Calculated properties

| crystal | space group | case | theory | volume per atom [Å3/atom] | observed |
|---|---|---|---|---|---|
| C2 N5 Nb7 | Immm | (010) biaxial strain, ε = +1% | PET-OMAD-S (machine-learned potential) | 10.9 | - |
| In-Rh-Pd-Zn compound InRhPdZn | F4̄3m | - | GGA-PBEsol | 15.1 | - |
| C₉H₃FMn₂O₆ | C2/c | - | r2SCAN+rVV10 | 11.3 | volume 11.57 Å³/atom (150 K, diffraction) |
| TaW2Ti | Pm | - | GGA-PBEsol | 16.1 | - |
| ordered Ga₀.₄Sc₀.₄Al₀.₂N | R3m | pressure: 6 GPa | GGA-PBEsol | 9.6 | - |
| Mn9Pd10Ge8 | Cm | - | r²SCAN | 15.1 | - |
| Cs3 Ga1 Li1 Sb3 Zn1 | P6̄ | - | HSE06+D3 | 34.9 | - |
| stannite Cu₂HgSiTe₄ | - | pressure: 2 GPa | GGA-PBEsol | 26.5 | - |